Calculations on InAlS3 (Cmc21) with r2SCAN+rVV10 yield a compression modulus of 46 GPa. With r2SCAN+rVV10, we obtain for AgGeAsSe (R3m) a compression modulus of 61 GPa. With r²SCAN, we obtain for Nb3Mo2Pd intermetallic (P4/mmm) a compression modulus of 209 GPa. With r2SCAN+rVV10, we obtain for the indium selenide In7Se10 (R32) a compression modulus of 22 GPa. Calculations on VRh6Sn (P4/mmm) with r²SCAN yield a compression modulus of 246 GPa. Calculations on PtSeS (P3m1) with r2SCAN+rVV10 yield a compression modulus of 49 GPa. With r²SCAN, we obtain for CoBe (Pm-3m) (no spin) a compression modulus of 217 GPa. Calculations on the magnesium cobalt phosphide Mg4Co7P6 (Im-3m) with r²SCAN yield a compression modulus of 163 GPa. Calculations on Y2CoIr2 intermetallic (Immm) with r²SCAN yield a compression modulus of 137 GPa. With r²SCAN, we obtain for the scandium iron carbide Sc3FeC4 (Immm) a compression modulus of 171 GPa. With r²SCAN, we obtain for palmierite-type Nb2Ba3O8 (R-3m) a compression modulus of 74 GPa. Calculations on the lead vanadium oxide PbV2O7 (Pa-3) with r²SCAN yield a compression modulus of 51 GPa. Calculations on CrOCl (Pmmn) with r2SCAN+D3 yield a compression modulus of 48 GPa. As measured, CrOCl (Pmmn) has a bulk modulus of 29 GPa (orthorhombic FeOCl-type layered ambient phase, single crystal, single-crystal x-ray diffraction in diamond anvil cell). With r²SCAN, we obtain for the neodymium scandium germanide NdScGe (I4/mmm) a compression modulus of 71 GPa. Calculations on antifluorite Mg2Ge (Fm-3m) with r²SCAN yield a compression modulus of 56 GPa. In the lab, it shows a bulk modulus of 54.6 GPa (Voigt average from measured stiffnesses). Calculations on Sc4C2S (Cmcm) with r²SCAN yield a compression modulus of 120 GPa. Calculations on Ca2RhAl3 intermetallic (P63/mmc) with r²SCAN yield a compression modulus of 77 GPa. Calculations on Ag2As2O7 (C2/c) with r²SCAN yield a compression modulus of 50 GPa. With r2SCAN+U, we obtain for SrCa2CoF8 (P2/m) a compression modulus of 87 GPa. Calculations on Sc2HfCo2 intermetallic (C2/c) with r²SCAN yield a compression modulus of 104 GPa. Calculations on the lithium iridium oxide Li3IrO4 (Cmmm) with GGA-PBEsol (remark: not the ground state) yield a compression modulus of 99 GPa. Calculations on chlorargyrite (AgCl) with r²SCAN yield a compression modulus of 50 GPa. When it is measured, the bulk modulus is 44 GPa. With r²SCAN, we obtain for Ta4Ga3Al intermetallic (Pmm2) a compression modulus of 180 GPa. Calculations on the barium calcium zinc phosphide BaCaZnP2 (Cmc21) with r2SCAN+rVV10 yield a compression modulus of 54 GPa.